First-principles data

Task: estimate the r²SCAN result for the (101̄) facet of Hf₆N₅ (C2/m).
Answer: surface formation energy 1.67 J/m2

Q: What does r2SCAN+rVV10 give for P63/mmc Ru(0001) on R-3m Bi2Te2S(0001)?
A: The shortest nearest-neighbour distance across the interface is 2.59 Å and the interface dipole Δ is 0.743 eV.

Q: What does r2SCAN+rVV10 give for amorphous Al84La8Si8 oxide (remark: a learned potential made the glass)?
A: The volumetric mass density is 3.466 g/cm³, the elastic modulus is 140.985 GPa, the average cation coordination is 4.749, the average bond distance is 1.895 Å and the ΔE_f is -3.249 eV atom⁻¹.

Q: What does r²SCAN give for TaMnFeGe (F4̄3m)?
A: The phonon frequency ω of the mode with the highest Raman intensity is 193 cm⁻¹, the percentage contribution of the strongest mode to the total integrated Raman intensity is 66, the scattering efficiency of the strongest Raman line is 490 ×10⁻⁹ per cm per sr, the spectrally integrated Raman efficiency (all bands) is 740 ×10⁻⁹ per cm per sr and the directionally averaged high-frequency permittivity is 27.86.

Q: What does PET-OMat-S (machine-learned potential) give for D022 NbNi₃ (ε_[001] = +2%, uniaxial)?
A: The mean atomic volume is 12.5 Å³ per atom.
In experiments on unstrained NbNi3 (I4/mmm), the volume is 12.14 Å³/atom (diffraction).

Q: What does rev-vdW-DF2 give for ZrS2I2 (P-1)?
A: The mean atomic volume is 30.4 Å³ per atom.

Task: estimate the r²SCAN result for Ti₂MnNiRh₂Al₂ (P4̄m2).
Answer: shear modulus of elasticity 99.9 GPa, Young's modulus E 257 GPa, Poisson coefficient 0.29, ρ_calc 7.35 g/cm³, incompressibility K 200 GPa and universal elastic anisotropy (A_U) 0.17

Q: What does r²SCAN give for CaZr(AsO4)2 (I-4m2) (at 300 K)?
A: The third-order anharmonic force in classically sampled thermal configurations as a percent of the harmonic force is 14, the four-phonon scattering as a percentage of all scattering of heat-carrying phonons is 6 and the tunnelling contribution as a percentage of thermal conductivity is 4.

Q: What does r²SCAN give for interstitial fluorine segregated at the NiGe(001)/Ge(001) interface (1.03×10¹⁴ atoms/cm²) (remark: another sort of site lies lower; the Fermi level reaches a band edge; an idealized interface; this method failed its lab check)?
A: The ΔΦ_Bn (doped − undoped) is 0.01 eV.

Task: estimate the PBEsol result for ordered Ga₀.₈Al₀.₂Sb (Imm2) (under +6.75% shear between [001] and [010]).
Answer: computed bandgap energy 0.00 eV
Experimentally, Ga0.8Al0.2Sb (alloy, F-43m) has a band gap of 0.94 eV (300 K, cast ingot, p-type 8.6e17 to 2.8e18 cm-3, optical).

Task: estimate the HSE06 result for Cd₂(CN₂)F₂ (P3̄m1).
Answer: computed direct gap E_g^dir 3.36 eV, ρ_calc 5.35 g/cm³ and decomposition energy ΔE_d (compound minus competing phases) 69 meV/atom

Task: estimate the r2SCAN+rVV10 result for MnNiP₂ (Pmc2₁).
Answer: shear modulus of elasticity 105 GPa and Young's modulus E 237 GPa

Q: What does r²SCAN give for Na2AuCoO4 (Cm)?
A: The highest spin magnetic moment among all atomic sites is 1.623 μB.

Task: estimate the r²SCAN result for TbSc2 (R-3m) (remark: 4f moments left out).
Answer: maximum magnetic moment on an individual atom 0.34 μB, magnetic polarization J 0.00 T, absolute value of the spin polarization at E_F 0.00 % and min(E_non-FM) − E_FM -28 meV per magnetic atom

Q: What does r2SCAN+rVV10 give for V₈N(100) on Co₂MnSn(110)?
A: The ideal work of separation is 5.15 J/m2 and the shortest nearest-neighbour distance across the interface is 2.48 Å.

Task: estimate the r2SCAN+rVV10 result for C8H24Ge2InP (P-1).
Answer: per-atom electron population of the occupied In(5s) states 1.0, barycentre of the filled part of the In 5s band referenced to the valence band edge E_v -4.46 eV, per-atom electron population of the occupied In(5p) states 1.5, per-atom electron population of the occupied Ge(4s) states 1.1, barycentre of the filled part of the Ge 4s band referenced to the valence band edge E_v -8.75 eV and per-atom electron population of the occupied Ge(4p) states 2.1

Q: What does r2SCAN+rVV10 give for the point defect Ni(Cu) (site 1 of 4) in PdAu₂Cu₄Sn₅ (P3m1) (1-in-12 replacement)?
A: The density of electronic states g(E) within roughly 0.4 eV on either side of the Fermi level is 0.400 states/eV per atom.

Q: What does r²SCAN give for Hf₂FeB₂ (Cmmm)?
A: The ΔH_f is -0.64 eV atom⁻¹.

Q: What does r²SCAN give for V₃Fe₂ (P4/mmm)?
A: The mean Bader effective charge Q_B of V is 0.55 e and the mean Bader effective charge Q_B of Fe is -0.82 e.

Q: What does r²SCAN give for LiB₂C₅N (Amm2)?
A: The mean atomic volume is 8.8 Å³ per atom.

Task: estimate the r²SCAN result for the (010) facet of B₄C (Cm).
Answer: surface formation energy 3.80 J/m2

Task: estimate the r²SCAN result for the (010) facet of Mn₃Si (Pmmn) (terminated by a half layer of MnSi, with 2 Mn beneath).
Answer: out-of-plane displacement of outer silicon atoms (positive away from the slab centre) -0.01 Å and out-of-plane displacement of outer manganese atoms (positive away from the slab centre) 0.14 Å

Q: What does r2SCAN+rVV10 give for the (1̄11) facet of Hg₂(H₄TeO₆)(H₆TeO₆)·2H₂O (P1̄) (H-terminated, with H, O and H₂O₂ beneath)?
A: The mean tensile surface stress (τ_11 + τ_22)/2 is 0.3 N/m.

Q: What does r²SCAN give for CsSrF3 (Pm-3m)?
A: The electron DOS effective mass is 0.47 m_e, the N_c at 300 K is 8.1e+18 cm^-3, the gap to the next-higher conduction band is 1.16 eV, the effective hole mass is 2.2 m_e, the hole DOS mass m_dh is 27 m_e and the effective density of states in the valence band at 300 K is 3.5e+21 cm^-3.

Q: What does r²SCAN give for the (010) facet of β-MoB (Cmcm) (Mo-terminated, with B beneath)?
A: The out-of-plane displacement of outer molybdenum atoms (positive away from the slab centre) is -0.11 Å.

Q: What does r²SCAN give for YCoGa4 (Cmcm)?
A: The mean atomic volume is 16.7 Å³ per atom.

Q: What does HSE06 give for β-ReCl4 (P2/c)?
A: The computed direct gap E_g^dir is 2.40 eV.

Task: estimate the r2SCAN+rVV10 result for InP₂S₆ (R3) (at T = 300 K).
Answer: median group velocity of heat-carrying phonons along the direction of highest thermal conductivity 1.9 km s⁻¹ and median lifetime of the phonons responsible for heat conduction along the easiest heat-flow direction 15 ps

Q: What does HSE06 with r2SCAN's spin-orbit shift give for a bilayer with MoSi₂N₄ on top of phosphorene?
A: The computed E_g(phosphorene) is 1.55 eV and the computed E_g(MoSi₂N₄) is 2.40 eV.

Task: estimate the r²SCAN result for C₅OsSe₅ (C2/c).
Answer: average electron effective mass 1.89 m_e

Task: estimate the r²SCAN result for Cu3V4O12 (Im-3).
Answer: shear modulus of elasticity 127 GPa and Young's modulus E 325 GPa

Task: estimate the r²SCAN result for Nd2Zn15Ge2 (R-3m).
Answer: wavelength of the dip in reflectivity 610 nm and reflectivity at the dip 60 %